Calculated properties

SevenNet-0 (machine-learned potential) predicts that Nb3Rh2Pt (space group P4/mmm) (remark: without LO-TO splitting) has a maximum zone-center phonon frequency (no LO-TO splitting) of 181 cm^-1.
GGA-PBEsol gives CsCuAlF6 (space group C2) (remark: without LO-TO splitting) a maximum zone-center phonon frequency (no LO-TO splitting) of 614 cm^-1.
r²SCAN gives RbCa2Cl5 (space group #71) (+2.4% [010]/[100] shear strain) (remark: without LO-TO splitting) a maximum zone-center phonon frequency (no LO-TO splitting) of 256 cm^-1.
MACE-MPA-0 (machine-learned potential) gives BaMn2Bi2 (space group #139) (at 2 GPa) (remark: without LO-TO splitting) a maximum zone-center phonon frequency (no LO-TO splitting) of 169 cm^-1.
MACE-MPA-0 (machine-learned potential) predicts that AlGaTa2O8 (space group Cm) (remark: without LO-TO splitting) has a maximum zone-center phonon frequency (no LO-TO splitting) of 880 cm^-1.
r²SCAN predicts that Ba2AgCuS2F2 (space group #115) (remark: has imaginary modes; without LO-TO splitting) has a maximum zone-center phonon frequency (no LO-TO splitting) of 295 cm^-1.
r²SCAN gives CaMg2F6 (space group C2/m) (remark: without LO-TO splitting) a maximum zone-center phonon frequency (no LO-TO splitting) of 564 cm^-1.
r²SCAN predicts that CdIn2GeN4 (space group I-42m) (remark: without LO-TO splitting) has a maximum zone-center phonon frequency (no LO-TO splitting) of 707 cm^-1.
r²SCAN gives BiBO3 (space group #13) (remark: has imaginary modes; without LO-TO splitting) a maximum zone-center phonon frequency (no LO-TO splitting) of 1270 cm^-1.
EAM (force field) predicts that FeCo3Ni2 (space group #10) (remark: without LO-TO splitting) has a maximum zone-center phonon frequency (no LO-TO splitting) of 315 cm^-1.
HSE gives Sr2PtZnN (space group #123) (remark: without LO-TO splitting) a maximum zone-center phonon frequency (no LO-TO splitting) of 749 cm^-1.
SevenNet-l3i5+D3(BJ) (machine-learned potential) predicts that C4Cl3CoO4Ge (space group #146) (at 0.5 GPa) (remark: without LO-TO splitting) has a maximum zone-center phonon frequency (no LO-TO splitting) of 2108 cm^-1.
PET-OMat-S (machine-learned potential) gives LaAuS2 (space group #58) (remark: without LO-TO splitting) a maximum zone-center phonon frequency (no LO-TO splitting) of 330 cm^-1.
r²SCAN+rVV10 gives MgIn2S4 (space group #121) (remark: without LO-TO splitting) a maximum zone-center phonon frequency (no LO-TO splitting) of 350 cm^-1.
r²SCAN predicts that Pt3Ge2 (space group #63) (remark: has imaginary modes; without LO-TO splitting) has a maximum zone-center phonon frequency (no LO-TO splitting) of 236 cm^-1.
rVV10 gives TaS2 (space group R-3m) (remark: without LO-TO splitting) a maximum zone-center phonon frequency (no LO-TO splitting) of 361 cm^-1. When TaS2 (2H, P63/mmc) is measured, the highest zone-centre phonon is 400 cm⁻¹ (Raman spectroscopy).
PET-OMat-S (machine-learned potential) predicts that Mn3Ir2PdNi6 (space group #25) (remark: without LO-TO splitting) has a maximum zone-center phonon frequency (no LO-TO splitting) of 262 cm^-1.
PET-OMat-S (machine-learned potential) gives Nb3WSn2 (space group #38) (remark: without LO-TO splitting) a maximum zone-center phonon frequency (no LO-TO splitting) of 221 cm^-1.
SevenNet-l3i5 (machine-learned potential) gives RhBi2 (space group C2/m) (remark: without LO-TO splitting) a maximum zone-center phonon frequency (no LO-TO splitting) of 162 cm^-1.
PET-OMat-S (machine-learned potential) gives La6InAgZn4 (space group I4/mmm) (+2.4% uniaxial strain along [001], other dimensions held) (remark: without LO-TO splitting) a maximum zone-center phonon frequency (no LO-TO splitting) of 120 cm^-1.
MACE-MPA-0 (machine-learned potential) gives LaZn2Ga3 (space group P6/mmm) (remark: without LO-TO splitting) a maximum zone-center phonon frequency (no LO-TO splitting) of 216 cm^-1.
r²SCAN predicts that Sc2S (space group P-3m1) (+1.2% uniaxial strain along [1-100]) (remark: without LO-TO splitting) has a maximum zone-center phonon frequency (no LO-TO splitting) of 333 cm^-1.
r²SCAN predicts that plattnerite (PbO2) (remark: without LO-TO splitting) has a maximum zone-center phonon frequency (no LO-TO splitting) of 639 cm^-1. Experimentally, it has a highest zone-centre phonon of 653 cm⁻¹ (Raman).
r²SCAN predicts that Hg4SSeTe2 (space group #156) (remark: without LO-TO splitting) has a maximum zone-center phonon frequency (no LO-TO splitting) of 236 cm^-1.